compound, symmetry, system, experiment, functional, remark, result
wurtzite-derived Zn2PN3, -, -, -, an optimally tuned hybrid (PBE-based), -, tuned share of exact exchange at short range 25.0 %; spread of the Wannier function that it's tuned on 1.35 Å²
orthorhombic WBi2O6, "Aea2, No. 41", "Bi vacancy defect, in the growth regime where the defect forms most readily", -, r2SCAN with HSE06 band edges, "By its imaginary polar vibration the perfect crystal would distort at 0 K, and these numbers are for the undistorted form", formation energy with Fermi level in mid gap 3.14 eV
monoclinic Co3BaO6, "C2/m, No. 12", -, -, r2SCAN+U, -, net moment 0.00 μB/atom
amorphous 78HfO2–22La2O3 (mol%), -, -, -, r2SCAN with HSE06's shift, a learned potential made the glass, calculated Tauc gap 5.445 eV; refractive index at 633 nm 2.078
KMnTiSe3, P-1, -, -, r²SCAN, -, net moment 0.00 μB/atom
tetragonal Ga4AgRh5, "P4/mmm, No. 123", -, -, r²SCAN, -, elastic constant (C11) 294 GPa; elastic constant (C12) 147 GPa; elastic constant (C13) 144 GPa; elastic constant (C33) 275 GPa; elastic constant (C44) 86.9 GPa; elastic constant (C66) 87.0 GPa
Fm-3m Co2FeAl(110) on P21/c NdSe2(100), -, -, -, r2SCAN+rVV10, -, shortest distance across 2.37 Å; interface dipole 0.04 eV
monoclinic Cd2K3SbO6, "C2/m, No. 12", "F replacing O, most favourable growth environment for this defect, position 4i, (x, y, z) = (0.27, 0, 0.69)", -, r2SCAN with HSE06 band edges, further charges may be stable, formation energy with Fermi level in mid gap 0.13 eV
cubic Nb, "Im-3m, No. 229", -, "volume 17.98 Å³/atom (diffraction), density 8.57 g/cm³ (at STP), bulk modulus 171 GPa (bcc)", r²SCAN, -, zero point swelling 0.26 % of volume; volume at 300 K 18.15 Å³/atom; density at 300 K 8.50 g/cm³; static bulk modulus 174 GPa; bulk modulus at 0 K 172 GPa; bulk modulus at 300 K 170 GPa
CsRb2PdF5, P4/mbm, -, -, r²SCAN, -, energy above hull 0.0 meV/atom; cohesive energy 3.69 eV/atom; density 4.60 g/cm³
FePd4Zn, P4/mmm, -, -, r²SCAN, -, resistivity times mean free path along worst axis 15.1 ×10⁻¹⁶ Ω m²
orthorhombic Al5As2PSe3, "Pmm2, No. 25", -, -, r²SCAN, -, electronic permittivity 6.54; ionic permittivity 2.45; refractive index 2.56; birefringence 0.015; reflectance below the gap 0.192; electronic polarisability 40.2 Å³ per formula unit